First-principles data

rev-vdW-DF2 gives orthorhombic silicon diselenide (-3% equibiaxial strain in (001)) (remark: without LO-TO splitting) a top zone-centre optical mode of 482 1/cm. Experimentally, unstrained SiSe2 (bulk chain structure of edge-sharing tetrahedra, Ibam) has a highest zone-centre phonon of 515 cm⁻¹ (Raman). DFT (PBEsol) predicts that rhombohedral Ge<sub>3</sub>Pb<sub>4</sub>C<sub>3</sub> (R3m, no. 160) has a density of electronic states g(E) within roughly 0.2 eV on either side of the Fermi level of 0.362 states/eV per atom. r2SCAN + SOC predicts that monoclinic TaS<sub>5</sub> (P2<sub>1</sub>/m, no. 11) (remark: The undoped crystal's own electrons and holes change the coefficient by 10 μV/K or more up to 10²¹ per cm³ at 300 K, up to 10²¹ at 600 K and up to 10²¹ at 900 K, and the second set's often at heavier doping and lower temperature too. Those values, of which some even have their sign reversed, hang on the overlap, and on giving electrons and holes the same relaxation time. r2SCAN can close a real gap. HSE06 gives these bands no gap) has a S<sub>undoped</sub>(300 K) of -6 μV K⁻¹, a S<sub>undoped</sub>(600 K) of -11 μV K⁻¹ and a S<sub>undoped</sub>(900 K) of -15 μV K⁻¹. DFT (r2SCAN) predicts that tetragonal Ti<sub>2</sub>NbFe (P4/mmm, no. 123) has a Ti 3d PDOS per atom integrated over occupied states of 2.9, a centroid of the occupied Ti 3d PDOS (E<sub>F</sub> = 0) of -1.83 eV, a Nb 4d PDOS per atom integrated over occupied states of 4.5, a centroid of the occupied Nb 4d PDOS (E<sub>F</sub> = 0) of -1.74 eV, a Fe 3d PDOS per atom integrated over occupied states of 6.9 and a centroid of the occupied Fe 3d PDOS (E<sub>F</sub> = 0) of -1.94 eV. hybrid DFT (HSE06) predicts that tetragonal ordered LiIn<sub>0.5</sub>Ga<sub>0.5</sub>Se<sub>2</sub> (I-42m, no. 121) has a mean atomic volume of 25 A^3/atom. DFT (r2SCAN) predicts that rhombohedral Rb<sub>2</sub>LaAtO<sub>6</sub> (R-3m, no. 166) has a mean atomic volume of 19 A^3/atom. B3LYP predicts that cubic scandium trifluoride has a bulk modulus B<sub>0</sub> of 94 GPa. Experimentally, it has a bulk modulus of 61 GPa (290 K, neutron powder diffraction). DFT (r2SCAN) predicts that tetragonal La<sub>2</sub>Hf<sub>2</sub>O<sub>5</sub>S<sub>2</sub> (I4/mmm, no. 139) (T/K = 300) has a phonon frequency below which 50% of the heat is carried of 61 1/cm and a phonon frequency below which 90% of the heat is carried of 197 1/cm. r2SCAN-L predicts that monoclinic ZnPt<sub>2</sub>Si<sub>2</sub> (C2/m, no. 12) has a computed electronic band gap of 0.0 eV. TM gives tetragonal NaZn<sub>2</sub>AlS<sub>4</sub> (I-42m, no. 121) (remark: doubtful: it includes the strain energy of another functional's geometry) a formation energy of -1.0 eV per atom. DFT (PBEsol) gives orthorhombic Sr<sub>2</sub>PtP (Amm2, no. 38) a wavenumber of the lowest-lying optical phonon at the Brillouin zone centre (negative if imaginary) of 61.20 1/cm, an electron-phonon coupling parameter of 0.458 and a mean free path of electrons at room temperature of 3.904 nm. OFR2 predicts that a neutral H<sub>i</sub> center in monoclinic CoPt<sub>4</sub>Ni<sub>3</sub>Si<sub>4</sub> (Pm, no. 6) (24 atoms per supercell) has a density of electronic states g(E) within roughly 0.4 eV on either side of the Fermi level of 0.263 states/eV per atom. DFT (r2SCAN) gives the (001) surface of LaYCuSi3 (Fmmm) (ending in half a plane of La over 2 Si) a half the trace of the surface stress tensor (tensile positive) of 1.3 N/m. r2SCAN+rVV10 shifted to the HSE06 gap predicts that monoclinic RbHoSnTe<sub>3</sub> (P2<sub>1</sub>/m, no. 11) has a long-wavelength refractive index of 2.89, a high-frequency relative permittivity of 8.37, a refractive index at a wavelength of 589 nm of 3.06, a Δn (long-wavelength limit) of 0.587, an optical birefringence at 589 nm of 0.541 and a threshold energy for direct absorption of 1 per micrometer of 1.45 eV. DFT (r2SCAN) predicts that tetragonal Sc<sub>2</sub>TiRh<sub>3</sub> (P4/mmm, no. 123) has a mean atomic volume of 16 A^3/atom. r2SCAN+D3(BJ) predicts that monoclinic TiPt<sub>2</sub>S<sub>6</sub> (C2/m, no. 12) has a wavenumber of the lowest-lying optical phonon at the Brillouin zone centre (negative if imaginary) of -130.5 1/cm. DFT (r2SCAN) predicts that CaNb2S4 (Pbcm) has a Bader volume averaged over Ca sites of 14.1 Å3, a Bader volume averaged over Nb sites of 13.5 Å3 and a Bader volume averaged over S sites of 24.8 Å3. r2SCAN+U predicts that tetragonal FeRu<sub>2</sub>O<sub>6</sub> (P4<sub>2</sub>/mnm, no. 136) has a C11 of 276 GPa, a C12 of 206 GPa, a C13 of 181 GPa, a C33 of 420 GPa, a C44 of 118 GPa and a C66 of 207 GPa. DFT (r2SCAN) predicts that trigonal LiAu<sub>2</sub>ZnAl (P3m1, no. 156) (using the MgAu<sub>2</sub>ZnAl cell parameters) has an out-of-plane (c-axis) ρλ product of 8.017 10⁻¹⁶ Ω m². r2SCAN+U gives trigonal Sr<sub>3</sub>Mn<sub>2</sub>ZrO<sub>9</sub> (P-3m1, no. 164) a B/G ratio of 1.54, a compressional wave velocity of 7.66 km/s, a shear wave velocity of 4.52 km/s, an average speed of sound of 5.01 km/s, a Debye temperature (Θ<sub>D</sub>) of 653 K and a κ<sub>min</sub> of 1.8 W/m·K. TM predicts that the (100) facet of orthorhombic Hf<sub>2</sub>N<sub>2</sub>Se (Immm, no. 71) (t<sub>film</sub> = 12.4 Å) has a computed electronic band gap of 0.8 eV. PET-OMat-S (machine-learned potential) predicts that tetragonal Co<sub>2</sub>Pd<sub>2</sub>Mn (I4mm, no. 107) has a wavenumber of the lowest-lying optical phonon at the Brillouin zone centre (negative if imaginary) of 94.42 1/cm. r2SCAN+rVV10 gives elpasolite Cs<sub>2</sub>LiGdBr<sub>6</sub> an average net Bader charge per Cs atom of 0.86 e, an average net Bader charge per Li atom of 0.91 e, an average net Bader charge per Gd atom of 1.99 e and an average net Bader charge per Br atom of -0.77 e. hybrid DFT (HSE06) predicts that cubic Cs<sub>2</sub>SrMgI<sub>6</sub> (Fm-3m, no. 225) has a computed min. direct gap of 4.01 eV, a computed energy gap including spin-orbit interaction of 3.78 eV and a computed direct gap E<sub>g</sub>,dir with spin-orbit coupling included of 3.78 eV. r2SCAN+rVV10 predicts that orthorhombic Cs<sub>8</sub>Bi<sub>2</sub>S (Immm, no. 71) has a V<sub>zz</sub> at the Bi nucleus of -12.0 ×10²¹ V/m², a Bi-site field-gradient asymmetry parameter of 0.92, an unsigned quadrupole coupling constant (QCC) of Bi of 123 MHz, a highest nuclear quadrupole resonance frequency of bismuth of 19.0 MHz, a V<sub>zz</sub> at the S nucleus of 3.30 ×10²¹ V/m² and a S-site field-gradient asymmetry parameter of 0.21. DFT (r2SCAN) gives tetragonal Au<sub>3</sub>InSb<sub>2</sub> (I4/mmm, no. 139) a G-modulus of 16.0 GPa, an E of 45.0 GPa, a Poisson's ratio ν of 0.41, a ρ<sub>calc</sub> of 11.3 g/cm³, an incompressibility K of 77.7 GPa and a universal anisotropy index A^U of 11. r2SCAN+D3(BJ) predicts that the (001) facet of α-CV<sub>2</sub> (t<sub>film</sub> = 5.0 Å) has an E<sub>vac</sub> − E<sub>F</sub> of 3.6 eV. r2SCAN+rVV10 predicts that triclinic C<sub>34</sub>H<sub>35</sub>N<sub>3</sub>O<sub>2</sub> (P1, no. 1) has a computed electronic band gap of 3.3 eV. DFT (r2SCAN) gives BaAuAl3 (Cmcm) a computed energy gap including spin-orbit interaction of 0.00 eV. r2SCAN with HSE06's shift predicts that amorphous In16As5Se79 (remark: a learned potential made the glass) has a refractive index (1550 nm) of 2.918. DFT (r2SCAN) predicts that tetragonal La<sub>2</sub>MgNi<sub>3</sub>Ge<sub>4</sub> (P-4m2, no. 115) has a mean atomic volume of 18 A^3/atom. PBE0 gives triclinic SnPbSi<sub>8</sub>Ge<sub>8</sub>C<sub>2</sub> (P1, no. 1) (remark: doubtful) a computed electronic band gap of 0.6 eV.